Within r²SCAN, orthorhombic Ti4RhCu in #65 is found to have a formation energy of -0.39 eV per atom. Within r2SCAN shifted to the HSE06 gap, YCuSc4S8 in R3m is found to have a calculated onset above band gap of 0.06 eV, an onset of direct absorption at 10 per μm of 3.05 eV, a direct absorption at 589 nm of 0.00 per μm and an efficiency of an ideal solar cell 0.5 μm thick by direct absorption of 18.3 %. hexagonal diamond Si was studied in r²SCAN, where its band gap's slope at 300 K (by vibrations at a fixed lattice) equals -0.20 meV/K, its band gap's zero point shift (by vibrations at a fixed lattice) equals -54 meV and its band gap's shift at 300 K (by vibrations at a fixed lattice) equals -89 meV. Ni_Si in amorphous Si40N40O20 (at.%) (site-averaged) was studied in HSE06 (remark: this method failed its lab check in oxides; a learned potential made the glass; only 1 of 6 sites gave a value), where its effective correlation energy U (charge -1) equals 0.72 eV. tetragonal KSn2Br5 in #140 was studied in r2SCAN+rVV10, where its mean Bader basin volume (K) equals 21.7 Å³, its mean Bader basin volume (Sn) equals 23.1 Å³ and its mean Bader basin volume (Br) equals 35.7 Å³. Within GGA-PBEsol, tetragonal Na2Cd2OTe2 in #139 is found to have a density of 5.57 g/cm³ and an energy above competing phases of 44 meV/atom. Within r²SCAN, monoclinic HfZrTi2Ge2 in #11 (SL with (m, n) = (2, 2)) is found to have a density of 7.905 g/cm³, a mean distance to the nearest neighbour of 2.726 Å, a lattice constant a of 7.380 Å, a lattice constant b of 3.812 Å, a lattice constant c of 7.626 Å and a β of the conventional cell of 90.01 °. Experiment gives GeO2 (P42/mnm) a volume of 9.26 Å³/atom (diffraction). GeO2 in I41/amd was studied in PET-OMAD-S (machine-learned potential), where its volume equals 10.5 Å³ per atom. Within r2SCAN+rVV10 shifted to the HSE06 gap, C6H15N3OP2 in P-3 is found to have a refractive index at long wavelengths of 1.68, an electronic permittivity of 2.83, a refractive index at 589 nm of 1.70, a birefringence at long wavelengths of 0.029, a birefringence at 589 nm of 0.030 and a Abbe number of 47. Hg3USe2Cl6 in C2/m was studied in r2SCAN+rVV10, where its volume equals 28.7 Å³ per atom. TiNi8 in I4/mmm was studied in GGA-PBEsol, where its elastic constant C13 equals 185.6 GPa, its elastic constant C33 equals 300.1 GPa, its elastic constant C44 equals 139.5 GPa, its largest spin moment on one atom equals 0.314 μB, its Poisson's ratio (Hill average) equals 0.308 and its longitudinal speed of sound in a polycrystal equals 6.320 km/s. Within r²SCAN, monoclinic InB5O8(OH)2 in #5 is found to have a mean Bader basin volume (In) of 11.2 Å³, a mean Bader basin volume (H) of 1.2 Å³, a mean Bader basin volume (B) of 1.2 Å³ and a mean Bader basin volume (O) of 12.4 Å³. orthorhombic Ca2C3 in #43 was studied in HSE06, where its calculated band gap equals 1.79 eV. Within r²SCAN, Ca3Si2N2 in P21/m (remark: metallic, and in good metals electrons carry most of the heat) is found to have a bulk over shear modulus of 1.63, a longitudinal sound speed of 6.86 km/s, a transverse sound speed of 3.99 km/s, a mean sound speed of 4.42 km/s, a Debye temperature of 498 K and a minimum lattice thermal conductivity of 1.2 W/(m K). Within r²SCAN, ZnGa3 in Cmmm is found to have a bulk modulus of 64 GPa. Within HSE06, F_O in chekhovichite (Bi2Te2O5(TeO3)2) (Wyckoff 4e, x = 0.06, y = 0.65, z = 0.34) is found to have a transition level above valence band (+1/-1) of 2.75 eV and a transition level below conduction band (+1/-1) of 1.31 eV.